DFT results

r²SCAN run on Ru₂YSi₂ (I4/mmm) finished: EPC constant λ = 0.29, proportion of the total e-ph coupling strength λ carried by the three lowest-lying branches = 31 %, superconducting T_c = 0.00 K, T_c^aniso = 0.00 K, electronic heat capacity coefficient renormalised by electron-phonon coupling = 6.2 mJ/(K² mol of formula units), spin-summed density of states at the Fermi energy = 0.41 per eV per atom
r²SCAN run on ZnPd₄Sr₂Si₃ (P4̄m2) finished: EPC constant λ = 0.68, proportion of the total e-ph coupling strength λ carried by the three lowest-lying branches = 40 %, superconducting T_c = 2.5 K, T_c^aniso = 2.7 K, Tc (McMillan) = 3.0 K, superconducting transition temperature from the Allen–Dynes formula = 3.1 K
r²SCAN run on HfTi7N8 (Fm-3m) finished: EPC constant λ = 0.81, proportion of the total e-ph coupling strength λ carried by the three lowest-lying branches = 8 %, superconducting T_c = 13 K, T_c^aniso = 13 K, Tc (McMillan) = 14 K, superconducting transition temperature from the Allen–Dynes formula = 14 K
r²SCAN run on Au₂AgMg (I4/mmm) finished: EPC constant λ = 0.27, proportion of the total e-ph coupling strength λ carried by the three lowest-lying branches = 44 %, superconducting T_c = 0.00 K, T_c^aniso = 0.00 K, electronic heat capacity coefficient renormalised by electron-phonon coupling = 3.2 mJ/(K² mol of formula units), spin-summed density of states at the Fermi energy = 0.27 per eV per atom
PBEsol with spin–orbit coupling run on TiHfN₂ (I4₁/amd) finished: EPC constant λ = 0.83, proportion of the total e-ph coupling strength λ carried by the three lowest-lying branches = 18 %, superconducting T_c = 12 K, T_c^aniso = 12 K, Tc (McMillan) = 13 K, superconducting transition temperature from the Allen–Dynes formula = 13 K
PBEsol with spin–orbit coupling run on Bi₂Ca (Cmcm) finished: EPC constant λ = 0.54, proportion of the total e-ph coupling strength λ carried by the three lowest-lying branches = 26 %, superconducting T_c = 0.77 K, T_c^aniso = 0.86 K, Tc (McMillan) = 0.88 K, superconducting transition temperature from the Allen–Dynes formula = 0.90 K; vs experiment: electron–phonon coupling constant 0.59 (orthorhombic ZrSi2 type, single crystal, by McMillan's formula, specific heat with McMillan formula), superconducting temperature 1.95 K
PBEsol run on C15 Zn₂Zr (Fd3̄m) finished: spin-resolved e-ph coupling parameter λ (minority spin) = 0.83, minority-spin transport electron-phonon coupling constant = 0.87
PBEsol run on MnIrZn2 (I4/mmm) finished: spin-resolved e-ph coupling parameter λ (minority spin) = 0.73, minority-spin transport electron-phonon coupling constant = 0.75